Computed values

At the r²SCAN+rVV10 level, amorphous Hf71Al29 oxide (remark: a learned potential made the glass; this method failed its lab check; its conductivities tend to be low) shows an Allen–Feldman thermal conductivity κ_AF at T = 100 K of 0.389 W/(m·K), an Allen–Feldman thermal conductivity κ_AF at T = 150 K of 0.554 W/(m·K), an Allen–Feldman thermal conductivity κ_AF at T = 200 K of 0.685 W/(m·K), an Allen–Feldman thermal conductivity κ_AF at T = 250 K of 0.783 W/(m·K), an Allen–Feldman thermal conductivity κ_AF at T = 400 K of 0.949 W/(m·K) and an Allen–Feldman thermal conductivity κ_AF at T = 500 K of 1.00 W/(m·K).
According to HSE06, corrected for spin-orbit coupling, thorium(IV) nitride (Th₃N₄) (R3̄m, rhombohedral) has a computed bandgap energy of 2.27 eV. In experiments on it, the band gap is 1.7 eV.
According to r²SCAN, Sr2BiGaO6 (P21/c) has a G of 69.8 GPa, a modulus of elasticity of 180 GPa, a Poisson coefficient of 0.29, a calculated density of 7.00 g/cm3, a modulus of hydrostatic compression of 145 GPa and a universal anisotropy of 0.23.
According to r²SCAN+rVV10, CuMg₂InSe₄ (I4̄2m, tetragonal) has an electron Fröhlich coupling constant α of 0.35, an E_b of the large electron polaron of 11.4 meV, an effective mass of the large electron polaron of 0.161 mₑ, a dimensionless Fröhlich parameter α (holes) of 1.04, a large hole polaron binding energy of 34.0 meV and a static dielectric constant used in the polaron calculation of 8.8.
At the r²SCAN level, substitutional Se on the As site at the Al₀.₅Ga₀.₅As/GaAs(001) interface (0.78×10¹⁴ per cm²) shows an energy to transfer the dopant from the GaAs interior to the interface of -0.06 eV and an energy to transfer the dopant from the Al₀.₅Ga₀.₅As interior to the interface of 0.01 eV.
At the HSE06 level, SrRuTeO₆ (P312, trigonal) (-2.4% uniaxial strain along [0001], other dimensions held) shows an average nearest-neighbor distance of 1.998 Å, a shortest center-to-vertex distance in the Ru coordination polyhedron of 1.982 Å and a d_max from Ru to its first coordination shell of 1.982 Å.
At the r²SCAN level, Eu₃Hf₃Sb₄ (C2/m, monoclinic) (remark: the magnetic order is undecided) shows a maximum local magnetic moment of 6.84 Bohr magnetons, a magnetization of 0.28 T, a magnitude of the spin polarization at the Fermi level of 32 % and an energy gain of the FM state over the most stable alternative spin configuration of -1 meV per magnetic atom.
According to r²SCAN, Nb₂RuB₂ (Immm, orthorhombic) has a magnetization of 0.045 T and a spin polarization at E_F of 6 %.